DFT results

[r²SCAN] Li6CdF12 (space group R-3): energy above the hull (EAH) = 141 meV per atom, cohesive energy of the solid = 3.38 eV atom⁻¹, electronic DOS g(E_F) = 0.38 per eV per atom, band-structure Sommerfeld coefficient γ_band = 16.9 mJ/(mol K²), mass per unit volume = 3.15 g/cm³
[PBEsol+DMFT] Ir4Ni (space group I4/m): electronic specific heat coefficient = 17.745 mJ/(mol K²)
[r2SCAN+U+rVV10] Al2TiBr8 (space group C2/c): C_v(50 K) = 125 J/(mol K), C_v(100 K) = 189 J/(mol K), C_v(200 K) = 239 J/(mol K), C_v(298 K) = 255 J/(mol K), C_v(600 K) = 270 J/(mol K), C_v(1000 K) = 273 J/(mol K)
[r2SCAN, quasi-harmonic to first order, at constant pressure, with the electrons' part, if any] Hf4CO (space group P2_1/c): r2SCAN isobaric heat capacity at 300 K = 132.0 J/(mol K)
[r²SCAN] TiBi (space group P6_3/mmc): energy above the hull (EAH) = 22 meV per atom, cohesive energy of the solid = 3.70 eV atom⁻¹, electronic DOS g(E_F) = 0.72 per eV per atom, band-structure Sommerfeld coefficient γ_band = 3.38 mJ/(mol K²), mass per unit volume = 8.89 g/cm³, formation enthalpy with spin-orbit coupling = -0.181 eV atom⁻¹
[r²SCAN] Cd2OS (space group I-42d): C_v(50 K) = 31.6 J/(mol K), C_v(100 K) = 54.0 J/(mol K), C_v(200 K) = 79.2 J/(mol K), C_v(298 K) = 88.8 J/(mol K), C_v(600 K) = 96.8 J/(mol K), C_v(1000 K) = 98.8 J/(mol K)
[PBEsol+DMFT] Pt2Pd3 (space group I4/mmm), +1.5% biaxial strain in the (110) plane: electronic specific heat coefficient = 23.130 mJ/(mol K²)
[PBEsol+DMFT] V3Pt5 (space group Amm2): electronic specific heat coefficient = 29.376 mJ/(mol K²)
[r2SCAN+rVV10] NiGa2Te4 (space group P1): energy above the hull (EAH) = 74 meV per atom, cohesive energy of the solid = 3.27 eV atom⁻¹, electronic DOS g(E_F) = 0.10 per eV per atom, band-structure Sommerfeld coefficient γ_band = 1.61 mJ/(mol K²), mass per unit volume = 5.86 g/cm³, formation enthalpy with spin-orbit coupling = -0.266 eV atom⁻¹
[r2SCAN+rVV10] Ca8Sb5S (space group I-4): energy above the hull (EAH) = 52 meV per atom, cohesive energy of the solid = 3.83 eV atom⁻¹, electronic DOS g(E_F) = 0.46 per eV per atom, band-structure Sommerfeld coefficient γ_band = 15.0 mJ/(mol K²), mass per unit volume = 3.95 g/cm³, formation enthalpy with spin-orbit coupling = -1.350 eV atom⁻¹
[r²SCAN] Er2Ni2Ga (space group Immm): energy above the hull (EAH) = 0.0 meV per atom, electronic DOS g(E_F) = 0.53 per eV per atom, band-structure Sommerfeld coefficient γ_band = 6.30 mJ/(mol K²), mass per unit volume = 9.81 g/cm³
[PET-OMAD-S (machine-learned potential)] hcp Pb, started as C2/m: lowest q = 0 optical phonon frequency ν_opt (minus sign if imaginary) = 20.76 cm⁻¹, mean linear expansion coefficient α at 300 K = 34.88 ppm/K, α_⊥c(300 K) = 36.25 ppm/K, α_c at 300 K = 32.13 ppm/K, average Grüneisen parameter at 300 K = 3.010, constant-pressure heat capacity at 300 K = 27.19 J/(mol K); vs experiment: Pb (Fm-3m): linear thermal expansion coefficient = 28.9 10⁻⁶/K (298 K, CRC Handbook value), Grüneisen parameter = 2.65 (298 K, from compiled expansion), heat capacity = 26.5 J/(mol K) (293 K, approximate); Pb (fcc, Fm-3m): linear thermal expansion coefficient = 29.3 10⁻⁶/K (293 K), linear thermal expansion coefficient = 29 10⁻⁶/K (273 to 373 K)
[r²SCAN] Fe2Zn5 (space group P4/mbm): energy above the hull (EAH) = 50 meV per atom, cohesive energy of the solid = 2.36 eV atom⁻¹, electronic DOS g(E_F) = 0.42 per eV per atom, band-structure Sommerfeld coefficient γ_band = 6.93 mJ/(mol K²), mass per unit volume = 7.50 g/cm³
[PBEsol+DMFT] TiV3N2 (space group Imma): electronic specific heat coefficient = 18.144 mJ/(mol K²)
[PBEsol] Nb3Mo5 (space group Im-3m): lowest q = 0 optical phonon frequency ν_opt (minus sign if imaginary) = 161.6 cm⁻¹, mean linear expansion coefficient α at 300 K = 5.001 ppm/K, average Grüneisen parameter at 300 K = 1.521, constant-pressure heat capacity at 300 K = 189.28 J/(mol K), entropy (298.15 K) = 229.44 J/(mol K)
[PBEsol] antiperovskite Sc3InN: mean linear expansion coefficient α at 300 K = 8.395 ppm/K, average Grüneisen parameter at 300 K = 1.363, constant-pressure heat capacity at 300 K = 111.50 J/(mol K), entropy (298.15 K) = 127.35 J/(mol K)
[r²SCAN] YPd5In2 (space group I4/mmm): energy above the hull (EAH) = 21 meV per atom, cohesive energy of the solid = 4.39 eV atom⁻¹, electronic DOS g(E_F) = 0.28 per eV per atom, band-structure Sommerfeld coefficient γ_band = 5.36 mJ/(mol K²), mass per unit volume = 10.17 g/cm³
[PBEsol+DMFT] Mo2CoGe (space group F-43m), on the lattice of Fe2CoGe: electronic specific heat coefficient = 13.140 mJ/(mol K²)
[PBEsol+DMFT] Mg2Ru2O8ClF (space group Cm): electronic specific heat coefficient = 38.36 mJ/(mol K²)
[r2SCAN, quasi-harmonic to first order, at constant pressure, with the electrons' part, if any] AcC2 (space group I4/mmm): r2SCAN isobaric heat capacity at 300 K = 60.6 J/(mol K)
[r²SCAN] CuS2 (space group C2/m): energy above the hull (EAH) = 28 meV per atom, cohesive energy of the solid = 3.43 eV atom⁻¹, electronic DOS g(E_F) = 0.43 per eV per atom, band-structure Sommerfeld coefficient γ_band = 3.00 mJ/(mol K²), mass per unit volume = 4.24 g/cm³; vs experiment: CuS2 (pyrite type, Pa-3): density = 4.24 g/cm³
[r²SCAN] CaTi5O11 (space group Pnma): C_v(50 K) = 31 J/(mol K), C_v(100 K) = 114 J/(mol K), C_v(200 K) = 246 J/(mol K), C_v(298 K) = 316 J/(mol K), C_v(600 K) = 389 J/(mol K), C_v(1000 K) = 411 J/(mol K)
[r²SCAN] Zr2Ir3Si4 (space group Cmce): energy above the hull (EAH) = 14 meV per atom, cohesive energy of the solid = 6.70 eV atom⁻¹, electronic DOS g(E_F) = 0.28 per eV per atom, band-structure Sommerfeld coefficient γ_band = 6.03 mJ/(mol K²), mass per unit volume = 10.6 g/cm³, formation enthalpy with spin-orbit coupling = -0.974 eV atom⁻¹
[PBEsol+DMFT] ordered Mo0.75W0.25 (space group Fm-3m): electronic specific heat coefficient = 1.676 mJ/(mol K²)
[r²SCAN] ScAg3Zn4 (space group P4/mmm): energy above the hull (EAH) = 80 meV per atom, cohesive energy of the solid = 2.43 eV atom⁻¹, electronic DOS g(E_F) = 0.35 per eV per atom, band-structure Sommerfeld coefficient γ_band = 6.56 mJ/(mol K²), mass per unit volume = 8.08 g/cm³
[r²SCAN] Au5Sb (space group C2/m): energy above the hull (EAH) = 91 meV per atom, cohesive energy of the solid = 3.20 eV atom⁻¹, electronic DOS g(E_F) = 0.29 per eV per atom, band-structure Sommerfeld coefficient γ_band = 4.02 mJ/(mol K²), mass per unit volume = 16.28 g/cm³, formation enthalpy with spin-orbit coupling = 0.088 eV atom⁻¹
[r2SCAN+rVV10] C2H12FeN10O6 (space group P-1): C_v(50 K) = 59 J/(mol K), C_v(100 K) = 143 J/(mol K), C_v(200 K) = 254 J/(mol K), C_v(298 K) = 341 J/(mol K), C_v(600 K) = 515 J/(mol K), C_v(1000 K) = 623 J/(mol K)
[PBEsol+DMFT] WRh2Al (space group P4/mmm): electronic specific heat coefficient = 2.580 mJ/(mol K²)
[r2SCAN+rVV10, harmonic, at constant volume] KGaPH (space group P3m1): C_V(298 K) from r2SCAN harmonic phonons = 74.8 J/(mol K)
[r²SCAN] Nb4AuGeC2 (space group P-6m2): energy above the hull (EAH) = 55 meV per atom, cohesive energy of the solid = 6.55 eV atom⁻¹, electronic DOS g(E_F) = 0.62 per eV per atom, band-structure Sommerfeld coefficient γ_band = 11.68 mJ/(mol K²), mass per unit volume = 9.39 g/cm³, formation enthalpy with spin-orbit coupling = -0.530 eV atom⁻¹
[r2SCAN+rVV10, harmonic, at constant volume] ordered SrSe0.5S0.5 (space group R-3m): C_V(298 K) from r2SCAN harmonic phonons = 47.8 J/(mol K)
[r2SCAN+rVV10] LiSCN (space group Pnma): lattice vibrational entropy at 50 K = 6.8 J/(mol K), lattice vibrational entropy at 100 K = 25.2 J/(mol K), lattice vibrational entropy at 200 K = 60.8 J/(mol K), lattice vibrational entropy at 298 K = 88.4 J/(mol K), lattice vibrational entropy at 600 K = 145.2 J/(mol K), lattice vibrational entropy at 1000 K = 191.6 J/(mol K)